Simulation summary

With r²SCAN, we obtain for BiO8RuY2 in Cmmm a band gap pressure coefficient of -0.7 meV/GPa, a calculated derivative of the band gap with respect to ln V of 0.11 eV, a calculated direct-gap volume deformation potential a_V of 0.15 eV, a d ln μ/d ln V of the magnetic moment μ of 0.79 and a bulk modulus of 154 GPa.
Calculations on Ba2YGaS5 in Cmc21 with r2SCAN+rVV10 yield a band gap pressure coefficient of -24.4 meV/GPa, a calculated derivative of the band gap with respect to ln V of 1.13 eV, a calculated direct-gap volume deformation potential a_V of 1.13 eV and a bulk modulus of 46.3 GPa.
With r²SCAN, we obtain for LiZnPS4 in I-4 a band gap pressure coefficient of -43.1 meV/GPa, a calculated derivative of the band gap with respect to ln V of 1.44 eV and a bulk modulus of 33.4 GPa.
Calculations on BiO8PRb2W in Ibca with r²SCAN yield a band gap pressure coefficient of -6.3 meV/GPa, a calculated derivative of the band gap with respect to ln V of 0.31 eV and a bulk modulus of 49.8 GPa.
With r²SCAN, we obtain for Cs2O8P2Zr in P-3m1 a band gap pressure coefficient of 55.1 meV/GPa, a calculated derivative of the band gap with respect to ln V of -2.80 eV, a calculated direct-gap volume deformation potential a_V of -2.82 eV and a bulk modulus of 50.8 GPa.
Calculations on Cs2SeO3 in P-3m1 with r²SCAN yield a band gap pressure coefficient of -3.8 meV/GPa, a calculated derivative of the band gap with respect to ln V of 0.08 eV, a calculated direct-gap volume deformation potential a_V of -0.95 eV and a bulk modulus of 22.1 GPa.
Calculations on Cl6NbRb in C2/c with r2SCAN+rVV10 yield a band gap pressure coefficient of -39.4 meV/GPa, a calculated derivative of the band gap with respect to ln V of 0.65 eV, a calculated direct-gap volume deformation potential a_V of 0.48 eV and a bulk modulus of 16.4 GPa.
With r²SCAN, we obtain for wurtzite LaN a band gap pressure coefficient of -3.6 meV/GPa, a calculated derivative of the band gap with respect to ln V of 0.30 eV, a calculated direct-gap volume deformation potential a_V of 5.77 eV and a bulk modulus of 81.8 GPa. As measured, LaN (rocksalt (B1), Fm-3m) has a bulk modulus of 135 GPa (powder, 300 K, high-pressure XRD).
Calculations on AlPS4 in I222 with r2SCAN+rVV10 yield a band gap pressure coefficient of -213 meV/GPa, a calculated derivative of the band gap with respect to ln V of 2.54 eV, a calculated direct-gap volume deformation potential a_V of 0.75 eV and a bulk modulus of 11.9 GPa.
With r2SCAN+rVV10, we obtain for Ca5SnSe6 in C2/m a band gap pressure coefficient of -77.1 meV/GPa, a calculated derivative of the band gap with respect to ln V of 4.16 eV, a calculated direct-gap volume deformation potential a_V of 3.92 eV and a bulk modulus of 54.0 GPa.
With r2SCAN+rVV10, we obtain for C3H7O2N in P-1 a band gap pressure coefficient of 52.2 meV/GPa, a calculated derivative of the band gap with respect to ln V of -0.52 eV, a calculated direct-gap volume deformation potential a_V of -1.32 eV and a bulk modulus of 9.9 GPa.
Calculations on cubic Br3CdCs with r2SCAN+rVV10 yield a band gap pressure coefficient of 40.5 meV/GPa, a calculated derivative of the band gap with respect to ln V of -1.30 eV, a calculated direct-gap volume deformation potential a_V of -3.43 eV and a bulk modulus of 32.0 GPa.